Simulation summary

formula, space group, system, measured, functional, remark, top optical phonon [cm⁻¹]
SrCa2AsN, "P4/mmm, no. 123", -, -, r2SCAN meta-GGA, without LO-TO splitting, 347
InGaAl2N4, "C2/m, no. 12", at 12 GPa, -, DFT (PBEsol), without LO-TO splitting, 723
BC8 silicon, -, +1.5% uniaxial strain along [001], unstrained Si (Fd-3m): highest zone-centre phonon = 520.9 cm⁻¹ (Raman), r2SCAN meta-GGA, without LO-TO splitting, 458
SnSSe, "P-3m1, no. 164", -, -, rVV10, without LO-TO splitting, 300
Ca3Te2Se, "Immm, no. 71", -, -, HSE06 hybrid DFT, without LO-TO splitting, 194
La2InGe3Al4, "Amm2, no. 38", -, -, HSE06 hybrid DFT, without LO-TO splitting, 302
C12H8FeMoN2O4, P21/m, -, -, r2SCAN+rVV10, without LO-TO splitting, 3188
KGdS2, "R-3m, no. 166", -, -, r2SCAN+rVV10, without LO-TO splitting, 271
TiNbN, P4/nmm, -, -, DFT (PBEsol), without LO-TO splitting, 610
Li2MgGeS2Se2, C2, -, -, DFT (PBEsol), without LO-TO splitting, 393
CoCu2In2, P3m1, on the lattice of CoAu2In2, -, r2SCAN meta-GGA, doubtful; without LO-TO splitting, 178
La2Ag3Cu, "Cm, no. 8", -, -, PET-OMat-S (machine-learned potential), without LO-TO splitting, 154
LaYAg2, "Amm2, no. 38", -, -, DFT (PBEsol), without LO-TO splitting, 133
Sb2Se2Te, R3m, -1.2% uniaxial strain along [1-100], -, r2SCAN+D3(BJ), without LO-TO splitting, 197
magnesium metasilicate post-perovskite, "Cmcm, no. 63", +3.38% shear strain between [010] and [100], "unstrained MgSiO3 (R-3): highest zone-centre phonon = 802 cm⁻¹ (powder, 293 K, Raman spectroscopy)", HISS, without LO-TO splitting, 869
ScRh3B2, "P6/mmm, no. 191", +1.5% shear strain between [0001] and [1-100], -, r2SCAN meta-GGA, without LO-TO splitting, 640
Sr2CrVO6, "Fm-3m, no. 225", -, -, r2SCAN+U, without LO-TO splitting, 788
Au2HgGeTe4, "I-42m, no. 121", -1% uniaxial strain along [100], -, PET-MAD-S 1.6 (machine-learned potential), without LO-TO splitting, 202
LaIn3, "Pm-3m, no. 221", -, -, r2SCAN meta-GGA, without LO-TO splitting, 143
LaAg5Te4, "Immm, no. 71", -, -, r2SCAN+rVV10, has imaginary modes; without LO-TO splitting, 143
Li2W2O7 (lithium ditungstate), "C2, no. 5", -, "Li2W2O7 (P-1): highest zone-centre phonon = 966 cm⁻¹ (powder, Raman spectroscopy)", r2SCANh, without LO-TO splitting, 927
Mg3Si2GeP6, "C2, no. 5", -, -, SevenNet-l3i5 (machine-learned potential), without LO-TO splitting, 437
fluorite-type platinum dialuminide, -, -2.4% uniaxial strain along [111], -, HSE06 hybrid DFT, without LO-TO splitting, 303
LiAsF6 (lithium hexafluoroarsenate), "Fm-3m, no. 225", -, "LiAsF6 (R-3): highest zone-centre phonon = 712 cm⁻¹ (powder, infrared absorption)", r2SCAN meta-GGA, without LO-TO splitting, 704